Computed values

Task: estimate the HISS+SOC result for trigonal ScCuS2 in P3m1, #156.
Answer: average volume per atom 18.4 A^3/atom
In experiments on it, the volume is 18.40 Å³/atom (diffraction).

Q: What does r²SCAN with HSE06 band edges give for aluminum substituting for carbon in orthorhombic Mg2C3 in Pnnm, #58 (2a site, fractional coordinates 0, 0, 0, growth limit where the defect forms most readily) (remark: further charges may be stable)?
A: The formation energy in the +3 charge state with the Fermi level at the valence band maximum is 2.51 eV, the formation energy in the +2 charge state with the Fermi level at the valence band maximum is 2.89 eV, the formation energy in the +1 charge state with the Fermi level at the valence band maximum is 3.78 eV and the formation energy in the -1 charge state with the Fermi level at the valence band maximum is 5.42 eV.

Q: What does DFT-r2SCAN give for monoclinic PdPt8Al2 in C2/m, #12?
A: The ħω_p (intraband, unscreened) is 3.70 eV, the smallest principal value of unscreened ħω_p is 3.27 eV, the plasmonic quality factor −ε_1/ε_2 at 633 nm is 0.59, the solar-weighted absorptance of an optically thick sample is 30 %, the visible light transmission (VLT) through a 10 nm film is 21 % and the width of the hyperbolic region is 0.00 eV.

Q: What does r²SCAN + SOC give for n-type conduction in monoclinic MgHgSe2 in Cm, #8?
A: The S at carrier concentration 1e+18 cm⁻³ and T = 300 K is -238 uV/K, the S at carrier concentration 1e+19 cm⁻³ and T = 300 K is -86 uV/K and the S at carrier concentration 1e+20 cm⁻³ and T = 300 K is -25 uV/K.

Task: estimate the r²SCAN+rVV10 with HSE06 band edges result for cubic GaP(110) covered by tetragonal Ga2Te5(101).
Answer: hole barrier from Ga2Te5 into GaP 0.18 eV and electron barrier from GaP into Ga2Te5 -0.54 eV

Q: What does DFT-r2SCAN give for orthorhombic NiTe in Cmcm, #63?
A: The shear modulus of elasticity is 33 GPa and the Young's modulus is 86 GPa.

Q: What does DFT-r2SCAN give for cubic SrYPd4 in F-43m, #216?
A: The intensity reflection coefficient at 450 nm is 51 %, the intensity reflection coefficient at 550 nm is 50 %, the intensity reflection coefficient at 633 nm is 61 % and the intensity reflection coefficient at 650 nm is 62 %.

Q: What does DFT-r2SCAN give for orthorhombic Zn3Al2 in Fddd, #70?
A: The average volume per atom is 15.5 A^3/atom.

Q: What does r²SCAN + SOC give for monoclinic Na3BS3 in C2/c, #15?
A: The r2SCAN gap with SOC is 2.96 eV.

Task: estimate the r²SCAN+U+rVV10 result for CoSiF6·6H2O in P-1.
Answer: elastic tensor component C24 0.9 GPa, elastic tensor component C25 0.8 GPa, elastic tensor component C26 2.3 GPa, elastic tensor component C34 2.7 GPa, elastic tensor component C35 3.4 GPa and elastic tensor component C36 0.1 GPa

Task: estimate the r²SCAN+U result for trigonal Ca3Fe3SbSi2O14 in P321, #150.
Answer: E_form -2.57 eV atom⁻¹

Task: estimate the r²SCAN+rVV10 result for orthorhombic BaHgGeS4 in Ama2, #40.
Answer: b-axis hole effective mass 0.48 m_0, effective mass of holes in the c direction 1.2 m_0 and a-axis hole effective mass 4.1 m_0

Q: What does r²SCAN with HSE06 band edges give for an interstitial copper atom in diamond-cubic Ge in Fd-3m, #227 (in the growth regime where the defect forms most readily)?
A: The defect formation energy E^f for a mid-gap Fermi level is 2.01 eV.

Task: estimate the r²SCAN+rVV10 result for tetragonal Na2BaSnS4 in I-42m, #121.
Answer: average volume per atom 26.1 A^3/atom

Q: What does r²SCAN + SOC give for MnRuPtAl in F-43m?
A: The Ru orbital magnetic moment (spin quantization axis along [1 −1 1]) is -0.025 μ_B and the Ru orbital magnetic moment (spin quantization axis along [110]) is -0.019 μ_B.

Task: estimate the DFT-r2SCAN result for Ba2Au6GaGe in Immm.
Answer: abs. cross section per particle volume (small sphere in water, 400–700 nm) 25 μm²/μm³ and abs. cross section per particle volume (small sphere in water, 700–1350 nm) 7.4 μm²/μm³